- monoclinic Ca5Bi2Se2 in C2/m, #12: r2SCAN+rVV10 average volume per atom 33.7 Å3/atom
- orthorhombic W2VSnS8 in Imm2, #44: rVV10 average volume per atom 19.7 Å3/atom
- monoclinic Ga2Al2NSb3 in Cm, #8: hybrid DFT (HSE06) average volume per atom 23.3 Å3/atom
- cubic BeTiIrAl in F-43m, #216: DFT (LDA) average volume per atom 12.8 Å3/atom
- triclinic Na2Be4(B2O5)(BO3)2 in P1, #1: HSEsol average volume per atom 9.4 Å3/atom
- trigonal CrRhGa in P3m1, #156: DFT (r2SCAN) average volume per atom 14.0 Å3/atom
- trigonal magnesium bromide (MgBr2) in P-3m1, #164: B3LYP (remark: it relaxed far from the starting structure) average volume per atom 47.0 Å3/atom
- tetragonal Cs3WF8 in I-42m, #121: r2SCAN+U average volume per atom 19.2 Å3/atom
- Ba4Pd8As4BiSb3 in Amm2: DFT (r2SCAN) average volume per atom 23.3 Å3/atom
- monoclinic C6H10S2 in P2_1/c, #14, +1.5% equibiaxial strain in (001): HSE06+D3 average volume per atom 11.0 Å3/atom
- monoclinic Pd6Zn3In in P2_1/m, #11: DFT (r2SCAN) average volume per atom 14.8 Å3/atom
- tetragonal La2Pd2PBiO2 in P4mm, #99, at a pressure of 10 GPa: DFT (r2SCAN) average volume per atom 17.9 Å3/atom
- monoclinic MnGaAm2O6 in P2_1/c, #14: r2SCAN+U average volume per atom 11.8 Å3/atom
- monoclinic ScAg3AsPO8 in Cm, #8: DFT (PBEsol) average volume per atom 13.0 Å3/atom
- YZr2Cu in P4mm: MS-PBEl average volume per atom 22.3 Å3/atom
- KLaSiTe4 in P21: r2SCAN+rVV10 average volume per atom 35.7 Å3/atom
- trigonal BaFeS2O8 in P-3m1, #164, uniaxial strain ∥ [0001]: +0.75%: hybrid DFT (HSE06) average volume per atom 14.7 Å3/atom
- CdHg3Zn4Se8 in P3m1, -1.6% biaxial strain in the (10-10) plane: MACE-MPA-0 (machine-learned potential) average volume per atom 26.7 Å3/atom
- tetragonal Mg3Pt2Au in P4/mmm, #123: r2SCAN+SOC average volume per atom 16.0 Å3/atom
- V6AlZn in Amm2: DFT (r2SCAN) average volume per atom 13.5 Å3/atom
- orthorhombic C4H8AgNO2S in P2_12_12_1, #19: r2SCAN+rVV10 average volume per atom 9.4 Å3/atom; vs expt.: volume 9.73 Å³/atom (90 K, diffraction)
- trigonal NaCa2Hf5Al6C10 in P-3m1, #164: DFT (r2SCAN) average volume per atom 13.9 Å3/atom
- orthorhombic HoScHg in Pnma, #62: DFT (r2SCAN) average volume per atom 24.6 Å3/atom
- orthorhombic ZnInCrS4 in Imma, #74: DFT (r2SCAN) average volume per atom 19.7 Å3/atom